DFT results

With HSE, we obtain for the (110) surface plane of Nb₅W₃ (space group P4/mmm, No. 123) (11.4-Å-thick slab) a N(E) within ~0.2 eV of E_F of 0.713 states/eV per atom.
Calculations on CeBi₂Cu₂O₄S₂ (space group I4/mmm, No. 139) with r²SCAN yield a Ce-5d N(E_F) per eV per Ce atom of 0.020, a Ce-4f N(E_F) per eV per Ce atom of 2.21, a Bi-6s N(E_F) per eV per Bi atom of 0.014, a Bi-6p N(E_F) per eV per Bi atom of 0.058, a Cu-3d N(E_F) per eV per Cu atom of 0.63 and an O-2p N(E_F) per eV per O atom of 0.022.
Calculations on FeTiMoO₆ (space group P4₂nm, No. 102) with r2SCAN+U yield an electron occupation of the 2p subshell per oxygen atom of 4.9 and a centre of gravity of the occupied O 2p states with respect to the top of the valence band of -3.97 eV.
Calculations on the (001) surface plane of Sr₂Pd₂In₃ (space group C2/m, No. 12) (13.9-Å-thick slab) with r2SCAN+D3(BJ)-ATM yield an E_vac − E_F of 3.76 eV.
With HSE, we obtain for N on O's site in LaPdSbO6 (space group P312) a (0/-) acceptor level above the valence band of 2.56 eV and a (0/-) acceptor level below the conduction band of 0.99 eV.
Calculations on a barium vacancy defect in Ba₃(BO₃)As (space group P6₃/mmc, No. 194) (Wyckoff position 4f (1/3, 2/3, 0.6)) with r2SCAN with HSE06 band edges (remark: further charges may be stable) yield a ZPL (e⁻ capture at q = -1) of 1.68 eV, a Franck-Condon shift d_FC for capture of an electron by a center of charge -1 of 0.31 eV, an average phonon energy ⟨ħω⟩ for electron trapping at a defect of charge -1 of 33 meV, a lower bound on the Huang–Rhys factor S for electron capture in charge state -1 of 9.4, a classical energy barrier to non-radiative electron capture by the defect in charge state -1 of 1.49 eV and a vertical emission energy for radiative electron capture by the -1 state of 1.37 eV.
Calculations on MnFe₂SnC (space group C2/m, No. 12) with r2SCAN + SOC yield an orbital moment μ_L of Fe for b-axis magnetisation of 0.063 Bohr magnetons.
Calculations on LaNiPdSn₂ (space group P4/nmm, No. 129) with r²SCAN yield a lightness in the CIE L*a*b* color space of 74, a CIE a* of 2, a b* of 11 and a CIELAB chroma C* of 11.
With HSE06 + SOC, we obtain for ThAl₄C₄ (space group I4/m, No. 87) an a-axis electrical conductivity per relaxation time σ/τ of the undoped material at 300 K of 0.0025 ×10¹⁸ per Ω m s, an a-axis electrical conductivity per relaxation time σ/τ of the undoped material at 600 K of 0.21 ×10¹⁸ per Ω m s, an a-axis electrical conductivity per relaxation time σ/τ of the undoped material at 900 K of 1.2 ×10¹⁸ per Ω m s, a c-axis electrical conductivity per relaxation time σ/τ of the undoped material at 300 K of 0.0033 ×10¹⁸ per Ω m s, a c-axis electrical conductivity per relaxation time σ/τ of the undoped material at 600 K of 0.32 ×10¹⁸ per Ω m s and a c-axis electrical conductivity per relaxation time σ/τ of the undoped material at 900 K of 2.0 ×10¹⁸ per Ω m s.
Calculations on Sc4CoNi2Cu (space group R-3m) with r²SCAN yield a V_zz(Co) of 0.58 ×10²¹ V/m², a η_Q(Co) of 0.00, a Co quadrupolar coupling constant C_Q (absolute value) of 5.93 MHz, a frequency of the uppermost Co NQR line of 1.27 MHz, a V_zz(Ni) of -0.30 ×10²¹ V/m² and a η_Q(Ni) of 0.00.
Calculations on CuAuV2O6 (space group R3) with GGA-PBEsol (remark: doubtful: it relaxed to a cell whose proportions differ from the given one's by over 8%) yield a V/N of 10.8 Å³/atom.
With r²SCAN, we obtain for CdHgZnTe₃ (space group P3m1, No. 156) an a of 4.528 Å, a cell parameter along the c axis of 11.16 Å, a density ρ of 6.378 g/cc and an average nearest-neighbour interatomic distance of 2.747 Å.
With r2SCAN+rVV10, we obtain for AgSnSb (space group F-43m) a single-crystal elastic constant C11 of 89.0 GPa, a single-crystal elastic constant C12 of 51.5 GPa and a single-crystal elastic constant C44 of 1.7 GPa.
Calculations on LaBiMn₂O₆ (space group Pmc2₁, No. 26) with r2SCAN+U yield a hull distance of 21 meV atom⁻¹, a density ρ of 7.49 g/cc and an E_form (SOC) of -2.288 eV per atom.
With GGA-PBEsol, we obtain for ScBN₂ (space group R3m, No. 160) a V/N of 9.8 Å³/atom.
Calculations on Ti₄CoGa₃ (space group P4/mmm, No. 123) with r²SCAN yield a N(E) within ~0.2 eV of E_F of 0.784 states/eV per atom, a Voigt–Reuss–Hill shear modulus of 61.31 GPa, a Young's modulus (Voigt–Reuss–Hill average) of 160.2 GPa, a c11 of 227.7 GPa, a c12 of 82.20 GPa and a c13 of 104.0 GPa.
With r2SCAN+rVV10 shifted to the HSE06 gap, we obtain for BiAsSe₃ (space group P2₁/m, No. 11) a principal refractive index at 589 nm (7° from a) of 3.84, a refractive index n along [010] at λ = 589 nm of 4.33 and a RI at 589 nm (close to the ab-plane normal) of 4.99.
With r²SCAN, we obtain for the (11-1) surface of Lu5Ru2O12 (space group C2/m) (ending in Lu over 2 O, from the bulk band edges) a CBM depth below vacuum of 4.51 eV.
With r²SCAN, we obtain for EuGeN₂ (space group I4̄2d, No. 122) a hull distance of 42 meV atom⁻¹, a cohesive energy of 4.63 eV per atom and a density ρ of 7.47 g/cc.
Calculations on NbVRu₃Ge₂ (space group R3m, No. 160) (1:1 superlattice) with HSE yield a calculated energy gap of 0.69 eV.
Calculations on Li on Zn's site in 15R-ZnS (space group R3m) (site 3a at 0 0 0, in the growth that favours it most) with r2SCAN with HSE06 band edges (remark: further charges may be stable) yield a defect formation energy with E_F halfway between the VBM and CBM of -0.19 eV.
Calculations on CuMn₃Cr₈S₁₆ (space group R3m, No. 160) with HSE yield a calculated bandgap E_g for a single spin orientation of 2.64 eV.
Calculations on BaAg₂SnS₂Se₂ (space group C2, No. 5) ((001) plane strained biaxially by -2%) with PET-OMat-S+D3(BJ) (machine-learned potential) (remark: without LO-TO splitting) yield a highest optical phonon frequency at Γ of 330 cm⁻¹.
With r²SCAN, we obtain for ZnSnTeO₆ (space group P3̄1c, No. 163) a hull distance of 72 meV atom⁻¹, a cohesive energy of 4.08 eV per atom, a density ρ of 6.45 g/cc and an E_form (SOC) of -1.393 eV per atom.
Calculations on Ga₂Te₂Se (space group Cc, No. 9) with r2SCAN+rVV10 yield an electron occupation of the 4s subshell per gallium atom of 1.1, a centre of gravity of the occupied Ga 4s states with respect to the top of the valence band of -7.54 eV, an electron occupation of the 4p subshell per gallium atom of 1.8, an electron occupation of the 5s subshell per tellurium atom of 1.7, a centre of gravity of the occupied Te 5s states with respect to the top of the valence band of -11.23 eV and an electron occupation of the 5p subshell per tellurium atom of 4.2.
With r2SCAN with HSE06 band edges, we obtain for a potassium-on-barium substitution in BaTe₄O₉ (space group C2/c, No. 15) (in the growth regime where the defect forms most readily) (remark: further charges may be stable) a defect formation energy with E_F halfway between the VBM and CBM of -0.15 eV.
With PET-OMat-S (machine-learned potential), we obtain for SiO₂ (space group P2₁, No. 4) a V/N of 15.6 Å³/atom. Experimentally, SiO2 (P3121) has a volume of 12.56 Å³/atom (diffraction).
With r²SCAN, we obtain for Sc5Al (space group P4/mmm) a density of states at the Fermi energy of 0.56 per eV per atom.
With r2SCAN+rVV10 shifted to the HSE06 gap, we obtain for AgPuCl4 (space group C2/m) a long-wavelength index of refraction of 1.82, an ε_inf of 3.32, a refractive index at 589 nm of 1.85, a birefringence Δn at long wavelengths of 0.082, a birefringence Δn at 589 nm of 0.090 and a constringence of 38.
Calculations on Ti₄Co₃Ni (space group R3̄m, No. 166) with r²SCAN yield a bulk modulus B_0 of 159 GPa.
With r²SCAN, we obtain for Sc₂MgRh₃ (space group P3̄m1, No. 164) a V_zz(Sc) of 0.52 ×10²¹ V/m², a η_Q(Sc) of 0.00, a Sc quadrupolar coupling constant C_Q (absolute value) of 2.79 MHz, a frequency of the uppermost Sc NQR line of 0.598 MHz, a V_zz(Mg) of -0.26 ×10²¹ V/m² and a η_Q(Mg) of 0.00.
Calculations on CaF2 (space group P42/mnm) with GGA-PBEsol (remark: without LO-TO splitting) yield a highest optical phonon frequency at Γ of 429 cm⁻¹. In the lab, CaF2 (fluorite, Fm-3m) shows a highest zone-centre phonon of 320 cm⁻¹ (Raman spectroscopy).